Reported measurements

composition	unit cell volume (experimental) [Å³]
GaMo4Se4Te4 (F-43m, Z = 4, diffraction)	1198
K2NaScF6 (Fm-3m, Z = 4, diffraction)	608
CeMg3 (DO3 type, Fm-3m, 16 atoms per cell)	412.5
Fe3O4 (Fd-3m, Z = 8)	590.6
CuAlS2 (chalcopyrite, I-42d, 16 atoms per cell, 298 K)	295.2
Mo3H15C3S4N3 (P-1, 56 atoms per cell, 173 K, diffraction)	620
TiZn2O4 (P4322, 28 atoms per cell, diffraction)	302.6
FeTiO3 (ilmenite, R-3, hexagonal axes, 30 atoms per cell, 298 K)	315.5